Compound	Symmetry	Case	Method	Remark	Result	observed
Co<sub>3</sub>Ni (100) surface	I4/mmm	3.5 Å slab	PBEsol+DMFT	-	electronic heat capacity coefficient γ 181.32 mJ/(mol K²)	-
PdGe<sub>2</sub>Te<sub>4</sub>	R-3m	-	r2SCAN+rVV10	-	energy above hull 10 meV/atom; cohesive energy 3.40 eV/atom; states at Fermi level 0.43 per eV per atom; unenhanced Sommerfeld coefficient 7.14 mJ/(mol K²); density 6.81 g/cm³; formation energy with spin-orbit coupling -0.174 eV/atom	-
HoCuAs2	P4/nmm	-	r2SCAN	-	energy above hull 0.0 meV/atom; states at Fermi level 0.19 per eV per atom; unenhanced Sommerfeld coefficient 1.80 mJ/(mol K²); density 8.54 g/cm³	-
VPtS<sub>2</sub>Se<sub>2</sub>	C2/m	2D sheet, 1L nanosheet	PBEsol+DMFT	-	electronic heat capacity coefficient γ 14.832 mJ/(mol K²)	-
GeSiS3	P21/c	-	r2SCAN+rVV10	-	vibrational entropy (50 K) 16.5 J/(mol K); vibrational entropy (100 K) 47.0 J/(mol K); vibrational entropy (200 K) 100.0 J/(mol K); vibrational entropy (298 K) 140.0 J/(mol K); vibrational entropy (600 K) 220.0 J/(mol K); vibrational entropy (1000 K) 282.0 J/(mol K)	-
Bi<sub>2</sub>HgIrO<sub>8</sub>	Cmmm	-	r2SCAN	-	energy above hull 87 meV/atom; cohesive energy 3.69 eV/atom; states at Fermi level 0.18 per eV per atom; unenhanced Sommerfeld coefficient 5.0 mJ/(mol K²); density 9.45 g/cm³; formation energy with spin-orbit coupling -0.714 eV/atom	-
Cu<sub>2</sub>CoS<sub>3</sub>	Pmmn	+1% [001] uniaxial strain, lateral dimensions fixed	PBEsol+DMFT	-	electronic heat capacity coefficient γ 7.296 mJ/(mol K²)	-
Cs4Cu3F10	C2	-	r2SCAN	-	isochoric heat capacity (50 K) 141 J/(mol K); isochoric heat capacity (100 K) 250 J/(mol K); isochoric heat capacity (200 K) 348 J/(mol K); isochoric heat capacity (298 K) 384 J/(mol K); isochoric heat capacity (600 K) 413 J/(mol K); isochoric heat capacity (1000 K) 420 J/(mol K)	-
C54 TiSi2	Fddd	-2.4% biaxial strain in the (001) plane	PBEsol+DMFT	-	electronic heat capacity coefficient γ 2.832 mJ/(mol K²)	TiSi2 (Fddd): Sommerfeld coefficient = 3.36 mJ/(mol K²) (from 1.6 to 22 K, from the heat capacity, on a single crystal)
D019 WCo<sub>3</sub>	-	ε<sub>biax</sub> = -0.8% in the (10-10) plane	PBEsol+DMFT	-	electronic heat capacity coefficient γ 17.304 mJ/(mol K²)	-
CsTeCl<sub>6</sub>	R-3m	-	r2SCAN+rVV10	-	energy above hull 57 meV/atom; cohesive energy 2.52 eV/atom; states at Fermi level 0.41 per eV per atom; unenhanced Sommerfeld coefficient 7.76 mJ/(mol K²); density 3.07 g/cm³; formation energy with spin-orbit coupling -1.121 eV/atom	-
CsCl-type TmZn	-	-	r2SCAN	-	energy above hull 0.0 meV/atom; states at Fermi level 0.74 per eV per atom; unenhanced Sommerfeld coefficient 3.48 mJ/(mol K²); density 9.15 g/cm³	-
amorphous Al<sub>0.73</sub>Hf<sub>0.27</sub>O<sub>1.251</sub>N<sub>0.256</sub>	-	-	r2SCAN+rVV10	a learned potential made the glass	vibrational entropy at 300 K 1.82 k_B per atom; zero-point energy 84.6 meV/atom	-
Ti<sub>5</sub>CoRh<sub>4</sub>	P4/mmm	-	r2SCAN	-	energy above hull 16 meV/atom; cohesive energy 5.71 eV/atom; states at Fermi level 0.76 per eV per atom; unenhanced Sommerfeld coefficient 17.8 mJ/(mol K²); density 8.14 g/cm³	-
Sm<sub>3</sub>RuO<sub>7</sub>	Amm2	-	r2SCAN	-	vibrational entropy (50 K) 22 J/(mol K); vibrational entropy (100 K) 69 J/(mol K); vibrational entropy (200 K) 164 J/(mol K); vibrational entropy (298 K) 243 J/(mol K); vibrational entropy (600 K) 412 J/(mol K); vibrational entropy (1000 K) 547 J/(mol K)	-
δ′-strontium metasilicate (SrSiO3)	-	-	r2SCAN	-	isochoric heat capacity (50 K) 16.0 J/(mol K); isochoric heat capacity (100 K) 40.0 J/(mol K); isochoric heat capacity (200 K) 70.0 J/(mol K); isochoric heat capacity (298 K) 87.0 J/(mol K); isochoric heat capacity (600 K) 110.5 J/(mol K); isochoric heat capacity (1000 K) 119.0 J/(mol K)	SrSiO3 (C2/c): heat capacity = 88.5 J/(mol K) (298 K)
amorphous Si<sub>67</sub>N<sub>33</sub> (mass density 2.723 g cm⁻³)	-	-	r2SCAN+rVV10	a learned potential made the glass	vibrational entropy at 300 K 1.77 k_B per atom; zero-point energy 86.9 meV/atom	-
PtNi<sub>6</sub>Au	P4/mmm	-2.25% biaxial strain parallel to (001), zero out-of-plane strain	PBEsol+DMFT	-	electronic heat capacity coefficient γ 87.76 mJ/(mol K²)	-
Pd<sub>3</sub>Cu<sub>2</sub>Au<sub>3</sub>	Pmmm	-	r2SCAN	-	energy above hull 35 meV/atom; cohesive energy 3.90 eV/atom; states at Fermi level 0.36 per eV per atom; unenhanced Sommerfeld coefficient 6.80 mJ/(mol K²); density 14.24 g/cm³; formation energy with spin-orbit coupling -0.112 eV/atom	-
Zr<sub>4</sub>AuGeC<sub>2</sub>	P-6m2	-	r2SCAN	-	energy above hull 77 meV/atom; cohesive energy 6.50 eV/atom; states at Fermi level 0.46 per eV per atom; unenhanced Sommerfeld coefficient 8.72 mJ/(mol K²); density 8.14 g/cm³; formation energy with spin-orbit coupling -0.844 eV/atom	-
Sc4Co3Zn	P4/mmm	-	r2SCAN	-	energy above hull 1 meV/atom; cohesive energy 4.31 eV/atom; states at Fermi level 0.42 per eV per atom; unenhanced Sommerfeld coefficient 7.92 mJ/(mol K²); density 5.36 g/cm³	-
CoIrNi<sub>2</sub>Cu<sub>2</sub>	C2/m	-	PBEsol+DMFT	-	electronic heat capacity coefficient γ 63.42 mJ/(mol K²)	-
amorphous As<sub>15</sub>Ge<sub>6</sub>S<sub>79</sub>	-	-	r2SCAN+rVV10	a learned potential made the glass	vibrational entropy at 300 K 3.93 k_B per atom; zero-point energy 41.2 meV/atom	-
amorphous 40.8Ta<sub>2</sub>O<sub>5</sub>-59.2PbO (mol%)	-	-	r2SCAN+rVV10	a learned potential made the glass	vibrational entropy at 300 K 3.07 k_B per atom; zero-point energy 61.4 meV/atom	-